Simulation summary

With r2SCAN+rVV10, we obtain for the (10-11) surface of CsEuS2 (space group R-3m) (ending in half a plane of Cs over S) a work function of 3.89 eV. With r2SCAN+SOC, we obtain for the MgAuZn$_2$ (100) surface (space group I-4m2) (10.1 Å thick film) (remark: doubtful) a work function of 4.17 eV. Calculations on the (0001) surface of Tb (space group R-3m) with r2SCAN+rVV10 yield a work function of 3.40 eV. As measured, Tb (P63/mmc) has a work function of 3 eV (quoted in a compiled table of the elements' work functions). With r2SCAN meta-GGA, we obtain for the Ta$_4$CoBe (103) surface (space group I422) (non-spin-polarized) a work function of 4.08 eV. Calculations on the Ni$_3$Pt$_4$ (10-11) surface (space group R3) (top layer Ni, then Pt, Ni and Pt) with r2SCAN meta-GGA yield a work function of 4.80 eV. Calculations on the (001) surface of Y2FeCo2 (space group Immm) with r2SCAN meta-GGA yield a work function of 2.51 eV. Calculations on the Rh$_2$WO$_6$ (100) surface (space group P4$_2$/mnm) with r2SCAN meta-GGA yield a work function of 6.01 eV. Calculations on the Ti$_3$CN$_2$ (001) surface (space group Immm) (top layer TiN, then TiC) with r2SCAN meta-GGA yield a work function of 2.79 eV. Calculations on the (10-12) surface of Rh5Ge3 (space group P63/mcm) with r2SCAN meta-GGA yield a work function of 4.78 eV. With r2SCAN meta-GGA, we obtain for the (101) surface of GeSi8As7 (space group P2/m) a work function of 5.10 eV. Calculations on the (100) surface of Hf3SiN (space group Cmcm) (ending in Hf3SiN over Hf3SiN) with r2SCAN meta-GGA yield a work function of 3.45 eV. Calculations on the Sc$_3$Te (001) surface (space group Cmcm) (top layer Sc, then Sc) with r2SCAN meta-GGA yield a work function of 3.25 eV. With r2SCAN meta-GGA, we obtain for the HfMoP (11-20) surface (space group P-62m) (top layer half a layer of Mo, then Mo) a work function of 4.15 eV. Calculations on the K$_3$Au$_5$In (001) surface (space group Imma) with r2SCAN meta-GGA yield a work function of 3.25 eV. With r2SCAN meta-GGA, we obtain for a (001) slab of Ti$_5$Si$_3$ (pentatitanium trisilicide) (space group I4/mcm) (top layer half a layer of Si, then 2 Ti) a work function of 4.37 eV. In the lab, Ti5Si3 (P63/mcm) shows a work function of 3.71 eV. With r2SCAN+rVV10, we obtain for the InTeS$_2$ (01-15) surface (space group R-3m) a work function of 5.10 eV. Calculations on the Ti$_4$Nb$_3$Al (211) surface (space group Im-3m) with r2SCAN meta-GGA yield a work function of 3.94 eV. Calculations on the MnCoRhSi (110) surface (space group F-43m) with r2SCAN meta-GGA yield a work function of 4.63 eV. Calculations on the FeZn$_{13}$ (100) surface (space group C2/m) (top layer Zn, then 2 Zn) with r2SCAN meta-GGA yield a work function of 4.39 eV. Calculations on the (100) surface of CaIrO3 (space group Cmcm) (ending in CaIrO3 over CaIrO3) with r2SCAN meta-GGA yield a work function of 4.04 eV. Calculations on the C40 niobium disilicide (11-22) surface with r2SCAN meta-GGA yield a work function of 4.48 eV. When NbSi2 (P6222) is measured, the work function is 4.19 eV (298 K). Calculations on the Ti$_2$CSb (11-20) surface (space group R-3m) (8.0 Å thick film) with HISS yield a work function of 4.04 eV. With DFT (PBEsol), we obtain for a (001) thin film of Ca$_4$Sn$_2$N (~7 Å thick, indexed on the ordered crystal's axes, outermost Ca replaced by Cd) a work function of 4.45 eV. Calculations on the In$_3$Se$_2$S$_2$ (001) surface (space group C2/m) (13.3 Å thick film) with MS-B86bl yield a work function of 4.45 eV.